Computed values

Task: estimate the HSE06 result for EuB4O7 (space group Pmn21).
Answer: calculated minimum direct band gap 4.83 eV

Task: estimate the HSE06 result for CsNp(PO₄)₂ (space group No. 147).
Answer: calculated minimum direct band gap 3.10 eV

Q: What does HSE06 give for LiTlCl4 (space group C2/m)?
A: The calculated minimum direct band gap is 3.30 eV, the calculated SOC-corrected band gap is 3.25 eV and the calculated SOC-corrected minimum direct gap is 3.31 eV.

Task: estimate the HSE06 result for C₂₀H₃₆N₄O₄P₂S₄ (space group No. 2).
Answer: calculated minimum direct band gap 3.58 eV and calculated SOC-corrected band gap 3.40 eV

Q: What does r2SCAN give for GdVO4 (space group I41/a)?
A: The calculated minimum direct band gap is 3.26 eV.

Q: What does r2SCAN+rVV10 give for TlCaAsCl₆ (space group No. 149)?
A: The calculated minimum direct band gap is 3.50 eV and the calculated SOC-corrected band gap is 2.91 eV.

Q: What does HSE06 give for ordered In₀.₇₅Al₀.₂₅Se (space group No. 121)?
A: The calculated minimum direct band gap is 0.37 eV and the calculated SOC-corrected band gap is 0.33 eV.

Q: What does HSE06 give for LiCu3Ru2O6 (space group C2/m)?
A: The calculated minimum direct band gap is 1.60 eV.

Task: estimate the HSE06 result for HgP₂H₄ (space group No. 9).
Answer: calculated minimum direct band gap 3.37 eV, calculated SOC-corrected band gap 3.22 eV and calculated SOC-corrected minimum direct gap 3.30 eV

Task: estimate the HSE06 result for La₄B₆O₁₅ (space group No. 15).
Answer: calculated minimum direct band gap 6.72 eV

Task: estimate the HSE06 result for Fr2PtCl6 (space group Fm-3m).
Answer: calculated minimum direct band gap 3.38 eV, calculated SOC-corrected band gap 3.20 eV and calculated SOC-corrected minimum direct gap 3.20 eV

Q: What does HSE06 give for C₇H₇KO₆S (space group No. 2)?
A: The calculated minimum direct band gap is 4.36 eV and the calculated SOC-corrected band gap is 4.36 eV.

Task: estimate the HSE06 result for the potassium iron bromide K₂Fe₂Br₇ (space group No. 2).
Answer: calculated minimum direct band gap 2.72 eV

Task: estimate the HSE06 result for pachnolite (NaCaAlF₆·H₂O).
Answer: calculated minimum direct band gap 9.08 eV and calculated SOC-corrected band gap 9.08 eV

Q: What does HSE06 give for As₂S₃ (arsenic trisulfide) (space group No. 31)?
A: The calculated minimum direct band gap is 3.06 eV and the calculated SOC-corrected band gap is 2.89 eV.
When As2S3 (amorphous) is measured, the optical gap is 2.32 eV (300 K, liquid quenched). When As2S3 (phase not stated) is measured, the smallest direct gap is 2.9 eV (single crystal, 10 K, strong direct-transition edge, optical absorption).

Q: What does r2SCAN+rVV10 give for Cs2CdHfS4 (space group Fddd)?
A: The calculated minimum direct band gap is 3.42 eV and the calculated SOC-corrected band gap is 3.42 eV.

Q: What does HSE06 give for the sodium actinium aluminum hydride Na₂AcAlH₈ (space group No. 10)?
A: The calculated minimum direct band gap is 2.40 eV, the calculated SOC-corrected band gap is 2.40 eV and the calculated SOC-corrected minimum direct gap is 2.40 eV.

Q: What does HSE06 give for rhombohedral europium oxyfluoride?
A: The calculated minimum direct band gap is 3.52 eV.

Q: What does HSE06 give for C₁₄H₁₀N₈S₂ (space group No. 2)?
A: The calculated minimum direct band gap is 3.91 eV and the calculated SOC-corrected band gap is 3.88 eV.

Q: What does HSE06 give for CsBaVF6 (space group Imma)?
A: The calculated minimum direct band gap is 3.83 eV.

Q: What does HSE06 give for In2VCl2F2 (space group C2/m)?
A: The calculated minimum direct band gap is 2.02 eV.

Q: What does HSE06 give for Np2H2BrCl3 (space group Pm)?
A: The calculated minimum direct band gap is 3.37 eV.

Q: What does HSE06 give for the barium plutonium chloride Ba₄PuCl₁₀ (space group No. 87)?
A: The calculated minimum direct band gap is 1.95 eV.

Task: estimate the HSE06 result for C₁₄H₁₂N₄PbS₂ (space group No. 7).
Answer: calculated minimum direct band gap 4.12 eV, calculated SOC-corrected band gap 3.97 eV and calculated SOC-corrected minimum direct gap 4.08 eV

Q: What does r2SCAN+rVV10 give for CsCrP2Se2S5 (space group C2)?
A: The calculated minimum direct band gap is 1.98 eV.

Task: estimate the PBE0 result for yttrium aluminium monoclinic (YAM).
Answer: calculated minimum direct band gap 6.82 eV, calculated SOC-corrected band gap 6.77 eV, density 4.53 g/cc and ΔE vs. competing phases 13 meV per atom
As measured, Y4Al2O9 (P21/c) has a density of 4.497 g/cm³ (ceramic, 99.5% dense, spark plasma sintered at 1800 C, Archimedes).

Q: What does GW (G₀W₀@r2SCAN) give for Li4NH (space group I41/a)?
A: The calculated minimum direct band gap is 3.90 eV, the renormalisation factor Z at the valence-band maximum is 0.71 and the Z factor at the conduction band edge is 0.80.

Task: estimate the r2SCAN+rVV10 result for BaMoO4Cl (space group C2/m).
Answer: calculated minimum direct band gap 2.78 eV

Q: What does HSE06 give for the copper indium telluride CuIn₅Te₈ (space group No. 5)?
A: The calculated minimum direct band gap is 0.97 eV, the calculated SOC-corrected band gap is 0.78 eV and the calculated SOC-corrected minimum direct gap is 0.78 eV.
Experiment gives CuIn5Te8 (alloy, I-42m) a band gap of 0.94 eV (UV-vis absorption).

Q: What does HSE06 give for Cd(C6H4N5)2·2H2O (space group P21/c)?
A: The calculated minimum direct band gap is 4.37 eV.

Q: What does r2SCAN+rVV10 give for C₉H₁₀AsNO₄ (space group No. 2)?
A: The calculated minimum direct band gap is 3.22 eV.

Q: What does HSE06 give for MgZnGeS4 (space group I-4)?
A: The calculated minimum direct band gap is 3.22 eV and the calculated SOC-corrected band gap is 3.18 eV.